compound  symmetry  system  measured  method  remark  result
Mg<sub>3</sub>Sb<sub>2</sub>  P-3m1  -1% [11-20] uniaxial strain  -  r2SCAN  -  calculated direct gap E<sub>g</sub>,dir 1.748 eV
spinel CdAl<sub>2</sub>O<sub>4</sub>  -  -  -  r2SCAN  -  magnetic moment 0.0 μ_B/atom
alpha-Mg<sub>3</sub>Bi<sub>2</sub>  -  -  longitudinal speed of sound = 3.12 km/s (polycrystal, resonant ultrasound spectroscopy), transverse speed of sound = 1.52 km/s, Debye temperature = 175 K (single crystal, calorimetric, T^3 term of low-temperature heat capacity)  PET-OMAD-S (machine-learned potential)  -  elastic stiffness c44 15.47 GPa; Poisson's ratio (Voigt–Reuss–Hill average) 0.316; aggregate compressional wave velocity V<sub>P</sub> 3.196 km/s; polycrystalline transverse sound velocity 1.657 km/s; Debye temperature derived from elastic moduli 182.8 K
Sr2Mn2ZnP2O2  I4/mmm  -  -  r2SCAN  -  formation enthalpy -1.6 eV/atom
UAl2C2  P-3m1  -  -  r2SCAN  -  crystallographic density D<sub>x</sub> 8.18 g/cm3; energy above the convex hull of competing phases 43 meV atom⁻¹; cohesive energy 5.86 eV/atom; total DOS at the Fermi energy 0.21 per eV per atom
KInS<sub>2</sub>  R-3m  -  -  r²SCAN+rVV10  -  crystallographic density D<sub>x</sub> 3.83 g/cm3; energy above the convex hull of competing phases 10 meV atom⁻¹; cohesive energy 3.58 eV/atom
Mg<sub>3</sub>Ni<sub>2</sub>AuH<sub>3</sub>  Pmmm  -  -  PBE  -  volume 11 Å^3/atom
NbS<sub>2</sub>Cl<sub>2</sub>  C2/m  -  -  PBE  -  calculated smallest valence-to-conduction band separation at the same k-point 1.57 eV
Np<sub>2</sub>SnGe<sub>2</sub>  P4/mbm  -  -  r2SCAN  -  calculated band-gap energy 0.0 eV
KMnO2  Pmn21  -  -  PBEsol  -  crystallographic density D<sub>x</sub> 4.02 g/cm3
CdTe:Li (N_Li = 10^17.75 cm⁻³, T<sub>growth</sub> = 1000 °C, anion share = 0.2)  -  -  -  Ours   (r²SCAN)  in holes, at the solubility limit  log10 doping limit (cm⁻³) 18.86
Mg3SeTe2  Imm2  -  -  PBEsol  -  static ε<sub>r</sub> 8
Ca<sub>2</sub>ZrTiO<sub>6</sub>  R3  -  -  r2SCAN  -  highest Γ-point phonon frequency without LO–TO splitting 676 cm-1; absolute Raman efficiency of the dominant line in the 120–400 cm⁻¹ window 71.8 10⁻⁹ per cm and steradian; differential Raman cross-section per unit volume summed over all non-LO lines between 120 and 400 cm⁻¹ 323.2 10⁻⁹ per cm and steradian; integrated intensity of the strongest Raman peak between 120 and 400 cm⁻¹ relative to the whole spectrum 11 %
NaBr<sub>3</sub>  C2/m  -  -  r2SCAN  -  crystallographic density D<sub>x</sub> 3.29 g/cm3; energy above the convex hull of competing phases 23 meV atom⁻¹; cohesive energy 2.15 eV/atom
RbInO<sub>2</sub>  R-3m  temperature: 300  -  Boltzmann equation in PET-MAD, on a structure that the potential relaxed and DFT didn't  -  proportion of lattice thermal conductivity due to interband phonon tunnelling at 300 K (Boltzmann transport, machine-learned interatomic potential) 2 %; fraction of the scattering of heat-carrying phonons arising from four-phonon (4ph) processes at 300 K in a Boltzmann transport calculation with a machine learning interatomic potential (MLIP) 10 %; phonon MFP at 50% of cumulative κ<sub>L</sub> at 300 K from the Boltzmann transport equation with an MLIP 22.5 nm
HfZrTaNb2N5  Imm2  -  -  r2SCAN  -  density of states within about 0.2 eV of the Fermi energy 0.362 states/eV per atom
orthorhombic CsCaI<sub>3</sub>  -  ion: Mn2+  -  a hybrid's calculation of manganese's light (HSE06 ΔSCF on r²SCAN+U's structure, scaled to measurement)  -  emission energy E<sub>em</sub> of Mn²⁺ 2.21 eV
ZnSi<sub>2</sub>O<sub>5</sub>  Cccm  -  -  r2SCAN  -  static ε<sub>r</sub> 5
Ta2NbCN2  P3m1  -  -  optB86b-vdW  -  calculated band-gap energy 0.0 eV
LiSrP  Pnma  gap: HSE06, wavelength: 589, thickness: 500  -  an independent-particle absorption spectrum (r²SCAN+rVV10, shifted to HSE06's gap)  -  calculated optical absorption edge minus bandgap 0.48 eV; polarization anisotropy of the absorption onset 0.34 eV; absorption coefficient at 589 nm 0.22 per μm; maximum theoretical power conversion efficiency (PCE) of a solar absorber layer 500 nm thick 14.1 %; refractive index at 589 nm 3.03; birefringence Δn at 589 nm 0.067
Rb<sub>3</sub>CuSnO<sub>5</sub>  P2<sub>1</sub>/m  -  -  r²SCAN+rVV10  -  crystallographic density D<sub>x</sub> 4.57 g/cm3; energy above the convex hull of competing phases 22 meV atom⁻¹; cohesive energy 3.97 eV/atom
CaMgN  R-3m  -  -  PBEsol  -  line resistivity at 8 nm linewidth and 300 K (square cross-section) 36.0 micro-ohm cm
Sc<sub>3</sub>Be<sub>4</sub>Si<sub>2</sub>B<sub>2</sub>  I4/mmm  -  -  PBEsol  -  magnetic moment 0.0 μ_B/atom
CaCO<sub>3</sub>  R32  -  -  r2SCAN  -  calculated band-gap energy 5.8 eV
Th<sub>2</sub>AsN<sub>2</sub>  P-3m1  -  -  r²SCAN+rVV10  the magnetic order is undecided  largest local moment 0.24 Bohr magnetons; magnetisation μ<sub>0M</sub> 0.00 T; spin polarization ratio at the Fermi energy (absolute value) 0.0 %; E(lowest non-FM order) − E(FM) -1 meV per magnetic atom
RbPF<sub>6</sub>  P6<sub>3</sub>mc  start: r²SCAN  -  G0W0 from r²SCAN  -  smallest direct quasiparticle gap from G0W0 on top of r2SCAN 13.28 eV; minimum direct gap minus fundamental gap from G0W0 on top of r2SCAN 0.00 eV
Ti2NiAl3  P63/mmc  -  -  r2SCAN  -  largest local moment 0.91 Bohr magnetons; magnetisation μ<sub>0M</sub> 0.33 T; spin polarization ratio at the Fermi energy (absolute value) 31 %; E(lowest non-FM order) − E(FM) 24 meV per magnetic atom
VCd<sub>3</sub>  I4/mmm  same cell size and shape as VAl<sub>3</sub>  -  WC  -  magnetic moment 0.6 μ_B/atom
Ge<sub>2</sub>SiC(100) surface  Pmn2<sub>1</sub>  film thickness 7.7 Å  -  LDA  -  density of states within about 0.2 eV of the Fermi energy 0.292 states/eV per atom
BaAgIn  P-6m2  -  -  r2SCAN  -  crystallographic density D<sub>x</sub> 6.20 g/cm3; energy above the convex hull of competing phases 63 meV atom⁻¹; cohesive energy 2.85 eV/atom; total DOS at the Fermi energy 0.67 per eV per atom
RbO<sub>3</sub>Cl  R3m  same cell size and shape as RbO<sub>3</sub>Br  -  PBE  -  static ε<sub>r</sub> 7
collapsed tetragonal CaFe<sub>2</sub>As<sub>2</sub>  I4/mmm  -  -  PBEsol  -  density of states within about 0.4 eV of the Fermi energy 0.652 states/eV per atom; G<sub>VRH</sub> 67.34 GPa; Hill-averaged Young's modulus 166.3 GPa; max. Γ phonon freq. (computed cell) 333.9 cm-1; Poisson's ratio (Voigt–Reuss–Hill average) 0.235; aggregate compressional wave velocity V<sub>P</sub> 5.536 km/s